DFT results

Within r2SCAN, Pd6HfGe4 (palladium hafnium germanide) [P-6m2, hexagonal] is found to have a calculated energy band gap of 0.00 eV.

Within r2SCAN, Sc2ZrNiCu2In3 [Amm2, orthorhombic] is found to have a shear modulus G of 50.4 GPa, an E-modulus of 131 GPa, a Poisson ratio of 0.30, a density ρ of 7.24 g/cc, a bulk modulus B of 106 GPa and an AU of 2.5.

AlB2-type vanadium diboride was studied in r2SCAN, where its electric field gradient Vzz at V equals 1.52 ×10²¹ V/m², its asymmetry parameter of the electric field gradient at V equals 0.00, its magnitude of e²qQ/h at the V site equals 1.91 MHz, its max. NQR freq. (V) equals 0.410 MHz, its electric field gradient Vzz at B equals 0.29 ×10²¹ V/m² and its asymmetry parameter of the electric field gradient at B equals 0.00. Experiment gives it a quadrupole coupling of 2.18 MHz (for V, give or take 0.17, for ⁵¹V, by nuclear magnetic resonance).

Within r2SCAN, In4Sn3O12 (indium tin oxide) [P1, triclinic] (temperature: 600 K) is found to have a 50% thermal conductivity accumulation frequency at 100 nm grain size of 55 cm⁻¹ and a 90% thermal conductivity accumulation frequency at 100 nm grain size of 234 cm⁻¹.

Within r2SCAN, FeSi4P4 [P1, triclinic] is found to have a mean Fe Bader volume of 11.9 Å^3, a mean Si Bader volume of 10.5 Å^3 and a mean P Bader volume of 22.3 Å^3.

YRhZnSi (yttrium rhodium zinc silicide) [I4/mmm, tetragonal] was studied in r2SCAN, where its formation enthalpy equals -0.74 eV atom⁻¹.

Ca2(BO3)Cl [P21/c] was studied in r2SCAN shifted to the HSE06 gap, where its zero-frequency electronic refractive index equals 1.69, its optical permittivity ε_opt equals 2.87, its index of refraction n for 589 nm light equals 1.71, its birefringence in the long-wavelength limit equals 0.042, its birefringence at a wavelength of 589 nm equals 0.044 and its Abbe value equals 57.

Within r2SCAN, HfPdGa [P-62m] is found to have an electric field gradient Vzz at Hf of 8.22 ×10²¹ V/m², an asymmetry parameter of the electric field gradient at Hf of 0.73, a magnitude of e²qQ/h at the Hf site of 669 MHz, a max. NQR freq. (Hf) of 135 MHz, an electric field gradient Vzz at Ga of -3.23 ×10²¹ V/m² and an asymmetry parameter of the electric field gradient at Ga of 0.89.

Within anisotropic Eliashberg theory in r2SCAN, Zr3ON3 [I-43m, cubic] (spin-orbit: if heavy) is found to have an anisotropic Migdal–Eliashberg critical temperature Tc (r²SCAN, SOC-corrected where applicable) of 8.5 K.

Within r2SCAN, Y3RhAg2In3 intermetallic [P-62m, hexagonal] is found to have a reflectivity (450 nm) of 45 %, a reflectivity (550 nm) of 50 %, a reflectivity (633 nm) of 55 % and a reflectivity (650 nm) of 54 %.

Within r2SCAN with spin–orbit coupling, Mn2Ni9Al intermetallic [P4/mmm, tetragonal] is found to have a net spin magnetization of 1.03 T.

Within r2SCAN+U+rVV10, KSrMnBr5 [C2/c] is found to have a μ_Mn of 4.43 μ_B.